Q: What does r2SCAN meta-GGA give for the Pt-Cu compound Pt₂Cu₃ (C2/m)?
A: The electrons per atom (filled shells, Pt 5d) is 9.2, the band centre from the Fermi level (filled shells, Pt 5d) is -3.19 eV, the electrons per atom (filled shells, Cu 3d) is 9.8 and the band centre from the Fermi level (filled shells, Cu 3d) is -2.55 eV.

Task: estimate the r2SCAN+rVV10 result for Pd₃B (010) (Pnma) on an AgAlS₂ (103) (I4̄2d) substrate (remark: this method failed a lab check: work of separation).
Answer: work of separation 1.70 J/m²

Q: What does r2SCAN meta-GGA give for ordered Hf₀.₇₅Zr₀.₂₅Ir₃ (P4/mmm)?
A: The colour CIELAB (L*) is 75, the colour CIELAB (a*) is 3, the colour CIELAB (b*) is 1 and the colour CIELAB (C*) is 4.

Task: estimate the r2SCAN meta-GGA result for the Ni-Rh compound NiRh₇ (Fm3̄m).
Answer: magnetisation 0.35 T and spin polarisation at Fermi level -10 %

Task: estimate the HSE06 hybrid DFT result for C8H6O4 (P21/c).
Answer: calculated band gap 3.65 eV

Q: What does r2SCAN+U give for Fe₂NiO₆Si (P1̄)?
A: The energy above competing phases is 46 meV/atom.

Task: estimate the r2SCAN meta-GGA result for the Ni-V-Sn compound Ni₂VSn (C2/m).
Answer: electrons per atom (filled shells, Ni 3d) 8.9, band centre from the Fermi level (filled shells, Ni 3d) -2.20 eV, electrons per atom (filled shells, V 3d) 3.9, band centre from the Fermi level (filled shells, V 3d) -2.11 eV, electrons per atom (filled shells, Sn 5s) 1.4 and band centre from the Fermi level (filled shells, Sn 5s) -9.11 eV

Q: What does r2SCAN meta-GGA give for Zr6RuRh (I4/mmm)?
A: The density of states within about 0.2 eV of the Fermi level is 0.927 states/eV per atom.

Q: What does r2SCAN with spin–orbit coupling give for electrons in AgAlTe2 (I-42d)?
A: The Seebeck coefficient at 900 K (doping 1e+18 per cm³) is -414 μV/K, the Seebeck coefficient at 900 K (doping 1e+19 per cm³) is -231 μV/K and the Seebeck coefficient at 900 K (doping 1e+20 per cm³) is -139 μV/K.

Task: estimate the HISS result for the barium iridium mercury nitride Ba₂IrHgN (P4/mmm).
Answer: volume 25.9 Å³ per atom

Task: estimate the r2SCAN meta-GGA result for Ba3HfF10 (Cmcm).
Answer: gap slope with pressure 17.9 meV/GPa, calculated gap slope with log volume -1.18 eV and hydrostatic bulk modulus 65.6 GPa

Task: estimate the r2SCAN with HSE06 band edges result for interstitial Ga in GaAlF6 (R-3) (remark: further charges may be stable).
Answer: transition level above valence band (+3/+1) 4.98 eV and transition level below conduction band (+3/+1) 3.95 eV

Q: What does r2SCAN meta-GGA give for the Ag-Au-Al compound Ag₂AuAl (P4/mmm)?
A: The formation energy is -0.06 eV per atom.

Task: estimate the a dielectric-dependent hybrid with spin–orbit coupling result for β-Ga₂O₃/β-In₀.₅Al₀.₅GaO₃, strained to β-Ga₂O₃ (001) (remark: this method failed a lab check: barrier for holes).
Answer: hole barrier from the first layer into the second -0.166 eV

Q: What does r2SCAN meta-GGA give for Li4CrVTe2O12 (P1)?
A: The calculated band gap with spin-orbit coupling is 0.43 eV.

Q: What does r2SCAN meta-GGA give for dinickel boride (Ni₂B) (I4/mcm)?
A: The formation energy is -0.29 eV per atom.
Experimentally, Ni2B (I4/mcm) has a formation enthalpy of -63.8 kJ/mol (tetragonal, 298 K).

Task: estimate the r2SCAN+rVV10 result for the cesium cerium protactinium selenide Cs₃CePa₃Se₈ (R3̄m).
Answer: states at Fermi level with spin-orbit coupling 0.69 per eV per atom

Q: What does HSE06 with spin–orbit coupling give for n-type carriers in As₂Ca₂Mg₂O (I4/mmm)?
A: The Seebeck coefficient at 300 K (doping 1e+18 per cm³) is -352 μV/K, the Seebeck coefficient at 300 K (doping 1e+19 per cm³) is -167 μV/K and the Seebeck coefficient at 300 K (doping 1e+20 per cm³) is -48 μV/K.

Q: What does r2SCAN+U give for the strontium cobalt molybdenum oxide Sr₂CoMoO₆ (P1̄)?
A: The field gradient Vzz (Sr) is -3.09 ×10²¹ V/m², the field gradient's asymmetry (Sr) is 0.37, the quadrupole coupling size (Sr) is 22.8 MHz, the highest NQR line (Sr) is 3.76 MHz, the field gradient Vzz (Co) is 10.2 ×10²¹ V/m² and the field gradient's asymmetry (Co) is 0.21.

Q: What does PBE+D3 give for monoclinic chromium trichloride (remark: D3 may have made this false)?
A: The spin moment of Cr is 2.64 μB.
As measured, CrCl3 (R-3) has an ordered moment of 2.86 μB (for Cr, at 5.5 K, by neutron diffraction, on a single crystal).

Q: What does HISS+SOC give for a film with its surfaces parallel to the (112̄0) planes of barium strontium platinum silicide BaSrPtSi (film thickness ~11 Å, plane indexed on the ordered lattice, Ca replacing the outermost Ba atoms)?
A: The density of states within about 0.2 eV of the Fermi level is 0.566 states/eV per atom.

Q: What does r2SCAN meta-GGA give for the lead rhenium oxide Pb₂ReO₄ (Pbam)?
A: The largest atomic moment is 0.76 μB, the magnetisation is 0.00 T and the lead of parallel spins over the best other order is -124 meV per magnetic atom.

Q: What does rVV10 give for B₃Ca₄N₆Na (Im3̄m)?
A: The lowest optical phonon at the zone centre (negative if imaginary) is 114.9 cm⁻¹.

Task: estimate the HSE06 hybrid DFT result for CuAu3Te2 (R-3m).
Answer: calculated least direct gap 1.75 eV, calculated band gap with spin-orbit coupling 1.26 eV and calculated least direct gap with spin-orbit coupling 1.46 eV